Calculated properties

Q: What does EAM (force field) give for W₂Co₃Al₃ [P4mm, tetragonal] (remark: doubtful: it relaxed to a cell whose proportions differ from the given one's by over 8%; without LO-TO splitting)?
A: The highest optical phonon frequency at Γ is 294 cm-1.

Task: estimate the HSE result for spinel ZnCr₂S₄ (remark: without LO-TO splitting).
Answer: highest optical phonon frequency at Γ 388 cm-1

Task: estimate the r²SCAN result for CaF₂ [Pnma, orthorhombic] (remark: without LO-TO splitting).
Answer: highest optical phonon frequency at Γ 428 cm-1
Experimentally, CaF2 (fluorite, Fm-3m) has a highest zone-centre phonon of 320 cm⁻¹ (Raman spectroscopy).

Q: What does r2SCAN+rVV10 give for BeCdSn₂As₄ [I4̄2m, tetragonal] (remark: without LO-TO splitting)?
A: The highest optical phonon frequency at Γ is 494 cm-1.